- Si2Se3S [Cm]: r²SCAN+rVV10 constant-volume heat capacity at 50 K 46.2 J/(mol K), constant-volume heat capacity at 100 K 77.4 J/(mol K), constant-volume heat capacity at 200 K 113.4 J/(mol K), constant-volume heat capacity at 298 K 129.6 J/(mol K), constant-volume heat capacity at 600 K 144.0 J/(mol K), constant-volume heat capacity at 1000 K 147.6 J/(mol K)
- Rh2Co3 [I4/mmm]: PBEsol+DMFT Sommerfeld constant 62.30 mJ/(mol K²)
- Y2NiAl2 [Immm]: r2SCAN energy above the hull (EAH) 103 meV per atom, cohesive energy E_c 4.47 eV per atom, DOS(E_F) 0.81 per eV per atom, band-structure Sommerfeld coefficient γ_band 9.60 mJ/(mol K²), mass per unit volume 4.62 g/cm3
- Co1 Cu8 [I4/mmm], lattice fixed to that of Cu8Al: PBEsol+DMFT Sommerfeld constant 55.665 mJ/(mol K²)
- Bi1 In1 O3 [R3c]: r2SCAN constant-volume heat capacity at 50 K 24.5 J/(mol K), constant-volume heat capacity at 100 K 52.0 J/(mol K), constant-volume heat capacity at 200 K 88.0 J/(mol K), constant-volume heat capacity at 298 K 104.0 J/(mol K), constant-volume heat capacity at 600 K 119.0 J/(mol K), constant-volume heat capacity at 1000 K 122.5 J/(mol K)
- Mg7 Rh3 [C2/m]: r2SCAN energy above the hull (EAH) 52 meV per atom, cohesive energy E_c 3.17 eV per atom, DOS(E_F) 0.46 per eV per atom, band-structure Sommerfeld coefficient γ_band 10.8 mJ/(mol K²), mass per unit volume 4.66 g/cm3
- non-crystalline Ta0.8Hf0.13Sc0.07O2.365: r²SCAN+rVV10 (remark: a learned potential made the glass) S_vib(300 K) 2.44 k_B per atom, E_ZPE 71.2 meV per atom
- L21 ScAg2In: r2SCAN energy above the hull (EAH) 0.0 meV per atom, cohesive energy E_c 3.38 eV per atom, DOS(E_F) 0.38 per eV per atom, band-structure Sommerfeld coefficient γ_band 3.56 mJ/(mol K²), mass per unit volume 8.15 g/cm3
- Hf1 Te6 V1 Zr1 [R3]: PBEsol+DMFT Sommerfeld constant 63.090 mJ/(mol K²)
- La1 Ni1 Pt1 Sc1 Zn4 [Amm2]: PBEsol+DMFT Sommerfeld constant 8.832 mJ/(mol K²)
- Al4 U1 [Imma]: r2SCAN energy above the hull (EAH) 0.0 meV per atom, cohesive energy E_c 4.20 eV per atom, DOS(E_F) 0.33 per eV per atom, band-structure Sommerfeld coefficient γ_band 3.95 mJ/(mol K²), mass per unit volume 6.04 g/cm3, formation energy with SOC -0.233 eV per atom [experiment: density = 6 g/cm³ (293 K), formation enthalpy = -124.7 kJ/mol, or -0.2584 eV/atom (298 K, adiabatic calorimetry)]
- Ga4 Mn1 [Im-3m], -1% equibiaxial strain in (001): PBEsol+DMFT Sommerfeld constant 18.405 mJ/(mol K²) [experiment: Ga4 Mn1 (Im-3m): Sommerfeld coefficient = 9.15 mJ/(mol K²) (at low temperatures, by relaxation calorimetry, on several crystals glued together)]